First-principles data

We ran r²SCAN, quasi-harmonic to first order, at constant pressure, with the electrons' part, if any on the scandium hafnium indium nitride ScHfInN (P$\bar{6}$m2, No. 187) and found that its C$_p$(300 K) from r2SCAN is 88.0 J/(mol K).

We ran r²SCAN, quasi-harmonic to first order, at constant pressure, with the electrons' part, if any on chalcopyrite CuAlS2 (I-42d) and found that its C$_p$(300 K) from r2SCAN is 87.2 J/(mol K).

When KAsTeO$_6$ (P312, No. 149) is calculated with r²SCAN+rVV10, quasi-harmonic to first order, at constant pressure, with the electrons' part, if any, the C$_p$(300 K) from r2SCAN is 162.0 J/(mol K).

We ran r²SCAN+rVV10, quasi-harmonic to first order, at constant pressure, with the electrons' part, if any on GaSiP (Imm2, No. 44) and found that its C$_p$(300 K) from r2SCAN is 63.3 J/(mol K).

We ran r²SCAN, quasi-harmonic to first order, at constant pressure, with the electrons' part, if any on Li$_6$Tc$_3$N$_6$HF$_2$ (P6$_3$/mcm, No. 193) and found that its C$_p$(300 K) from r2SCAN is 315 J/(mol K).

We ran r²SCAN, quasi-harmonic to first order, at constant pressure, with the electrons' part, if any on the magnesium platinum phosphide MgPt$_5$P (P4/mmm, No. 123) and found that its C$_p$(300 K) from r2SCAN is 169.4 J/(mol K).

We ran r²SCAN, quasi-harmonic to first order, at constant pressure, with the electrons' part, if any on the scandium zirconium telluride Sc$_2$ZrTe$_4$ (C2/m, No. 12) and found that its C$_p$(300 K) from r2SCAN is 172.2 J/(mol K).

We ran r²SCAN, quasi-harmonic to first order, at constant pressure, with the electrons' part, if any on the copper aluminum sulfide Cu$_2$AlS$_3$ (Cc, No. 9) and found that its C$_p$(300 K) from r2SCAN is 135.6 J/(mol K).

We ran r²SCAN, quasi-harmonic to first order, at constant pressure, with the electrons' part, if any on Co$_9$Ge$_4$B$_2$ (I$\bar{4}$2m, No. 121) and found that its C$_p$(300 K) from r2SCAN is 342 J/(mol K).

When the mercury beryllium sulfide HgBeS$_2$ (I$\bar{4}$2d, No. 122) is calculated with r²SCAN, quasi-harmonic to first order, at constant pressure, with the electrons' part, if any, the C$_p$(300 K) from r2SCAN is 85.2 J/(mol K).

When GaTi3N2 (P63/mmc) is calculated with r²SCAN, quasi-harmonic to first order, at constant pressure, with the electrons' part, if any, the C$_p$(300 K) from r2SCAN is 121.8 J/(mol K).

When double perovskite Ca$_2$MgIrO$_6$ is calculated with r²SCAN, quasi-harmonic to first order, at constant pressure, with the electrons' part, if any, the C$_p$(300 K) from r2SCAN is 196 J/(mol K).

We ran r²SCAN, quasi-harmonic to first order, at constant pressure, with the electrons' part, if any on the lanthanum osmium silicide LaOsSi$_2$ (P2$_1$/m, No. 11) and found that its C$_p$(300 K) from r2SCAN is 91.6 J/(mol K).

As measured, CoSi2 (Fm-3m) has a heat capacity of 65.47 J/(mol K) (298.15 K). We ran r²SCAN, quasi-harmonic to first order, at constant pressure, with the electrons' part, if any on CaF2-type CoSi$_2$ and found that its C$_p$(300 K) from r2SCAN is 64.8 J/(mol K).

When GaSiO$_3$ (P$\bar{3}$1m, No. 162) is calculated with r²SCAN, quasi-harmonic to first order, at constant pressure, with the electrons' part, if any, the C$_p$(300 K) from r2SCAN is 80.5 J/(mol K).

In the lab, CuV2O6 (P-1) shows a heat capacity of 175.1 J/(mol K) (powder, 320 K, DSC). When the copper vanadium oxide CuV$_2$O$_6$ (P2$_1$/c, No. 14) is calculated with r²SCAN, quasi-harmonic to first order, at constant pressure, with the electrons' part, if any, the C$_p$(300 K) from r2SCAN is 162.9 J/(mol K).